DFT results

As measured, TiO2 (I41/amd) has a thermal conductivity of 13.9 W/(m K) (film, 345 nm, in the basal plane, 295 K, beam-offset time-domain thermoreflectance) and a thermal conductivity of 4.3 W/(m K) (film, 345 nm, along c, 295 K, time-domain thermoreflectance). As measured, TiO2 (anatase, I41/amd) has a thermal conductivity of 5.7 W/(m K) (300 nm polycrystalline sputtered film, through-thickness, electrical conductivity below 3 S/m, pulsed light heating thermoreflectance). According to PBEsol, anatase TiO2 (I41/amd) (+1% biaxial strain in the (001) plane) has a lowest optical phonon at the zone centre (negative if imaginary) of 121.5 cm⁻¹, a mean lattice thermal conductivity at 300 K of 8.075 W/(m K), a lattice thermal conductivity across the c axis at 300 K of 9.626 W/(m K), a lattice thermal conductivity along the c axis at 300 K of 4.975 W/(m K) and a mean lattice thermal conductivity at 300 K with a single isotope of each element of 8.096 W/(m K).
According to r2SCAN, PbTiO$_{2}$Se (P4/mmm) (on the lattice of PbTiO2S) has a lowest optical phonon at the zone centre (negative if imaginary) of -299.8 cm⁻¹.
At the PBEsol level, TiRuNiAl (P4mm) shows a lowest optical phonon at the zone centre (negative if imaginary) of 170.9 cm⁻¹, a resistivity from phonons at 300 K (in the basal plane) of 15.97 μΩ cm, a resistivity from phonons at 300 K (along c) of 45.02 μΩ cm, an electron-phonon coupling constant λ of 0.253 and an electrons' mean free path at 300 K of 15.47 nm.
According to PBEsol, antifluorite Sr$_{2}$Si has a lowest optical phonon at the zone centre (negative if imaginary) of 119.9 cm⁻¹, a mean lattice thermal conductivity at 300 K of 5.471 W/(m K) and a mean lattice thermal conductivity at 300 K with a single isotope of each element of 5.504 W/(m K).
At the PET-OMAD-S (machine-learned potential) level, TiSn (P6$_{3}$/mmc) shows a lowest optical phonon at the zone centre (negative if imaginary) of -115.0 cm⁻¹.
At the PBEsol level, NbCuRhAl (P4mm) shows a lowest optical phonon at the zone centre (negative if imaginary) of 147.1 cm⁻¹, a resistivity from phonons at 300 K (in the basal plane) of 25.65 μΩ cm, a resistivity from phonons at 300 K (along c) of 31.53 μΩ cm, an electron-phonon coupling constant λ of 0.578 and an electrons' mean free path at 300 K of 5.297 nm.
At the PET-OMAD-S (machine-learned potential) level, TiAl$_{2}$Ru$_{3}$ (P4/mmm) shows a lowest optical phonon at the zone centre (negative if imaginary) of 119.2 cm⁻¹.
According to MEAM (force field), alpha-Ti (-1.6% biaxial strain in the (0001) plane) has a lowest optical phonon at the zone centre (negative if imaginary) of 165.8 cm⁻¹.
At the GFN1-xTB (tight binding) level, SnSi7 (R3) shows a lowest optical phonon at the zone centre (negative if imaginary) of 66.26 cm⁻¹.
According to PBEsol, ordered Mg$_{0.5}$Cd$_{0.5}$Se (R3m) (on the lattice of MgZnSe2) has a lowest optical phonon at the zone centre (negative if imaginary) of 13.32 cm⁻¹.
According to GFN1-xTB (tight binding), Ga$_{3}$SbN$_{4}$ (Amm2) (remark: doubtful: it relaxed to a cell whose proportions differ from the given one's by over 8%) has a lowest optical phonon at the zone centre (negative if imaginary) of 70.77 cm⁻¹.
According to MACE-MPA-0 (machine-learned potential), HfZr3N4 (I4/mmm) has a lowest optical phonon at the zone centre (negative if imaginary) of 111.3 cm⁻¹.
At the PBEsol level, Ag2InSn (P4/mmm) shows a lowest optical phonon at the zone centre (negative if imaginary) of 57.06 cm⁻¹.
At the PW91 level, ordered Sc$_{0.25}$Ga$_{0.25}$Al$_{0.5}$N (P$\bar{4}$2m) (+1.2% biaxial strain in the (001) plane) shows a lowest optical phonon at the zone centre (negative if imaginary) of 203.8 cm⁻¹.
Measurements on unstrained SnO2 (P42/mnm) find a thermal conductivity of 0.311 W/(cm K) (ceramic, 315 K, 98 wt% SnO2, bulk density 6.5 g/cm3). Measurements on unstrained SnO2 (rutile, P42/mnm) find a thermal conductivity of 55 W/(m K) (in the basal plane). Measurements on unstrained SnO2 (tetragonal, P42/mnm) find a thermal conductivity of 51.4 W/(m K) (single crystal, along c, 298 K, laser flash). According to PBEsol, rutile SnO$_{2}$ (P4$_{2}$/mnm) (-1.5% biaxial strain in the (001) plane) has a lowest optical phonon at the zone centre (negative if imaginary) of 85.36 cm⁻¹, a mean lattice thermal conductivity at 300 K of 36.30 W/(m K), a lattice thermal conductivity across the c axis at 300 K of 31.94 W/(m K), a lattice thermal conductivity along the c axis at 300 K of 45.00 W/(m K) and a mean lattice thermal conductivity at 300 K with a single isotope of each element of 38.03 W/(m K).
According to PET-OMat-S (machine-learned potential), ZnIn$_{2}$ (Fm$\bar{3}$m) has a lowest optical phonon at the zone centre (negative if imaginary) of 93.86 cm⁻¹.